Simulation summary

According to r²SCAN+rVV10, RaB₂S₄ (space group P4/n) (temperature: 300) has a τ_4ph⁻¹/τ_tot⁻¹ for heat-carrying modes (r2SCAN-BTE, T = 300 K) of 7 % and a mean free path above which phonons carry half of the heat at 300 K (Boltzmann transport, r²SCAN) of 14.1 nm.
At the PBE+D3(BJ) level, a sheet of TiSSe (space group P3m1) (2 layers) shows a cleavage energy E_cl of 0.6 J/m2.
According to r²SCAN+rVV10, Cs₂AgRhCl₆ (space group P4/mmm) has an E_form of -1.5 eV per atom.
At the r2SCAN level, ScAuGa (space group P6̄2m) shows a magnetic moment of 0.0 Bohr magnetons per atom.
According to r²SCAN, of the electrons alone, at long wavelengths, LaAcGa2O6 (space group R32) has a refractive index of 2.141 and an optical anisotropy Δn of 0.031.
At the PBE level, V₂SiN₂S₂ (space group P6̄m2) ((0001) plane strained biaxially by -2.4%) shows a frequency of the lowest Γ-point optical mode (negative values denote imaginary frequencies) of 108.4 cm^-1.
At the r2SCAN level, Li₂RhGe (space group Fm3̄m) shows a density of 6.30 g/cm3, a cohesive energy of 3.38 eV per atom and a DOS(E_F) of 0.36 per eV per atom.
At the r²SCAN+rVV10 level, KNaTe₃ (space group Pmmn) shows a V/N of 33 Å3/atom.
At the rev-vdW-DF2 level, WOSCl₆ (space group P1) shows an E_form of -1.0 eV per atom.
According to TPSS, FeMnB₂ (space group Pmn2₁) (remark: doubtful: it includes the strain energy of another functional's geometry) has an E_form of -0.5 eV per atom.
At the PET-OMAD-S (machine-learned potential) level, wurtzite boron phosphide ((0001) plane strained biaxially by +2%) shows a V/N of 12 Å3/atom. Measurements on unstrained BP (F-43m) find a volume of 11.77 Å³/atom (diffraction).
At the PBE level, cubic perovskite strontium metasilicate (non-spin-polarized) shows a V/N of 10 Å3/atom. Experiment gives SrSiO3 (C2/c) a volume of 14.92 Å³/atom (293 K, diffraction).
According to LAK, CaF2-type PtGa₂ has a V/N of 18 Å3/atom. Measurements on PtGa2 (Fm-3m) find a volume of 17.21 Å³/atom (diffraction).
According to r2SCAN, Mn₃Ta₆O₁₁ (space group P3̄m1) has a V/N of 12 Å3/atom.
According to PBEsol, LiAg₃ (space group Pm3̄m) has a density of 8.606 g/cm3, an avg. NN distance r_NN of 2.825 Å, a lattice parameter a of 3.995 Å, a mean bond length at the Li site for 12-fold coordination of 2.825 Å and a mean bond length at the Ag site for 12-fold coordination of 2.825 Å.
According to MS2, MgHgS2 (space group P-4m2) (-3% uniaxial strain along [001]) has an effective mass of electrons of 0.18 m_0.
According to SCC-DFTB (tight binding), hcp elemental silver (+1% strain applied along the [11̄00] axis) has a frequency of the lowest Γ-point optical mode (negative values denote imaginary frequencies) of 39.01 cm^-1.
According to PET-OMat-S (machine-learned potential), wurtzite CdSe (space group P63mc) (-3% biaxial strain in the (0001) plane) has an energy relative to the unstrained structure of 13.55 meV per atom and an average in-plane stress (σ_xx + σ_yy)/2 (tensile > 0) of -2.487 GPa.
According to r2SCAN, KNaB₂O₄ (space group R32) has a high-frequency dielectric constant ε_∞ of 2.34, a wavenumber of the softest optical phonon of -79 cm^-1 and an ω_max(Γ) with LO–TO splitting of 1574 cm^-1.
According to HSE06, NaBiNb₂O₇ (space group P2₁2₁2₁) has an E_form of -2.3 eV per atom.
At the vdW-DF-cx level, AgInP2Se6 (space group R3) shows an E_form of -0.2 eV per atom.
At the PBEsol, for the best-conducting or the mean polarisation level, zirconium disilicide (space group Cmcm) (wavelength: 633, thickness: 10) (remark: above a zero of ε1 at 0.78 eV that is too damped to count) shows a lowest plasmon energy ħω_p (highest-conductivity or averaged polarization) of 17.93 eV.
According to r²SCAN+U, K2MnO3 (space group Cmcm) has a density of 3.00 g/cm3 and a decomposition energy ΔE_d (compound minus competing phases) of 81 meV per atom. In experiments on K2MnO3 (phase not stated), the density is 3.071 g/cm³ (298 K).
At the r2SCAN level, lithium iron(III) pyrophosphate (space group P2₁) (FM ordering) shows a largest single-site spin moment (m_max) of 4.010 μB. In the lab, LiFeP2O7 (P21) shows an ordered moment of 4.6 μB (for Fe, at 1.5 K).